Computed values

At the r2SCAN level, Zr6RhPt (R-3) shows an atomic volume of 20 Å3/atom.
At the r2SCAN level, monoclinic F<sub>6</sub>LiO<sub>2</sub>Re<sub>2</sub> (C2, #5) shows an atomic volume of 12 Å3/atom.
At the r2SCAN level, hexagonal CuNaS (P6<sub>3</sub>/mmc, #194) shows an atomic volume of 18 Å3/atom.
According to r2SCAN+rVV10, monoclinic C<sub>7</sub>H<sub>6</sub>AuCl<sub>3</sub>N<sub>2</sub> (Cc, #9) has an atomic volume of 13 Å3/atom. Experimentally, it has a volume of 13.39 Å³/atom (110 K, diffraction).
According to PET-MAD-S 1.6 (machine-learned potential), Ag2HgI4 (P-42m) has an atomic volume of 38 Å3/atom. Experiment gives it a volume of 36.41 Å³/atom (diffraction).
At the HSE06 level, monoclinic Ca<sub>4</sub>N<sub>4</sub>SSe (C2, #5) shows an atomic volume of 19 Å3/atom.
At the r2SCAN level, triclinic Li<sub>3</sub>Nb<sub>4</sub>O<sub>12</sub>Zn (P1, #1) shows an atomic volume of 11 Å3/atom.
At the TM level, tetragonal CoGa<sub>2</sub>MgSr (P4/mmm, #123) shows an atomic volume of 20 Å3/atom.
At the r2SCAN+rVV10 level, C16H14N2O4Zn (P-1) shows an atomic volume of 10 Å3/atom.
At the PET-OMat-S (machine-learned potential) level, orthorhombic Pd<sub>2</sub>Zr (Fddd, #70) shows an atomic volume of 17 Å3/atom.
At the PBEsol level, tetragonal Ag<sub>2</sub>MgS<sub>4</sub>Ti (I-4, #82) shows an atomic volume of 22 Å3/atom.
According to vdW-DF-cx, MgNb2N2 (P-3m1) has an atomic volume of 12 Å3/atom.
According to r2SCAN+rVV10, BaSr3Pd (Cmc21) has an atomic volume of 47 Å3/atom.
At the r2SCAN level, zincblende beryllium selenide (F-43m, #216) shows an atomic volume of 17 Å3/atom.
At the mBEEF level, orthorhombic BeHgN<sub>4</sub>Si<sub>2</sub> (C222, #21) shows an atomic volume of 15 Å3/atom.
At the r2SCAN level, rhombohedral B<sub>2</sub>Ni<sub>7</sub>Sr<sub>3</sub> (R-3m, #166) shows an atomic volume of 14 Å3/atom.
According to LDA, rhombohedral In<sub>3</sub>Mg<sub>2</sub> (R-3m, #166) has an atomic volume of 23 Å3/atom.
At the PBEsol level, monoclinic CoPdRhY<sub>4</sub> (P2/m, #10) shows an atomic volume of 22 Å3/atom.
According to r2SCAN, ScAlO3 (P21/m) has an atomic volume of 12 Å3/atom. In the lab, ScAlO3 (Pnma) shows a volume of 9.30 Å³/atom (293 K, diffraction).
At the MACE-MPA-0 (machine-learned potential) level, orthorhombic AgO<sub>3</sub>Ru (Pmmm, #47) shows an atomic volume of 12 Å3/atom.
According to PBEsol, Cd3AlGa2Bi3Te3 (Cm) (ordered Cm structure with 56% unlike-atom pairs) has an atomic volume of 33 Å3/atom.
At the r2SCAN+U level, Rb3WF6 (P4/mnc) shows an atomic volume of 20 Å3/atom.
According to r2SCAN+SOC, orthorhombic MgRh<sub>2</sub>Y<sub>2</sub> (Immm, #71) has an atomic volume of 21 Å3/atom.
According to OFR2, orthorhombic CoPdTi<sub>4</sub> (Cmmm, #65) has an atomic volume of 15 Å3/atom.
At the r2SCAN level, trigonal BInSb<sub>2</sub> (P3m1, #156) shows an atomic volume of 26 Å3/atom.
According to rVV10, C7BrF4N (Pna21) (at 1 GPa) has an atomic volume of 13 Å3/atom. Experiment gives C7BrF4N (Pna21) at ambient pressure a volume of 14.34 Å³/atom (180 K, diffraction).
At the r2SCAN level, trigonal EuGdH<sub>6</sub>Na (P3, #143) shows an atomic volume of 12 Å3/atom.
At the SevenNet-0 (machine-learned potential) level, tetragonal Co<sub>4</sub>CuV<sub>4</sub>Zn<sub>3</sub> (I4mm, #107) shows an atomic volume of 13 Å3/atom.
At the r2SCAN+D3(BJ)-ATM level, tetragonal AlIn<sub>3</sub>Sb<sub>4</sub> (I-42m, #121) shows an atomic volume of 33 Å3/atom.
At the r2SCAN level, tetragonal BaSb<sub>2</sub>V<sub>2</sub> (P4/mbm, #127) shows an atomic volume of 27 Å3/atom.
According to HSE06, cubic Hf<sub>2</sub>Ho<sub>3</sub>O<sub>16</sub>Pa<sub>3</sub> (Im-3m, #229) has an atomic volume of 12 Å3/atom.
At the r2SCAN level, tetragonal K<sub>4</sub>MoO<sub>4</sub> (P-42<sub>1</sub>c, #114) shows an atomic volume of 18 Å3/atom.